Simulation summary

formula  symmetry  measured  functional  spin contribution to the magnetization [T]
Rh2MnPb  Fm-3m  net moment = 1.03 μB/atom  r²SCAN with spin–orbit coupling  0.91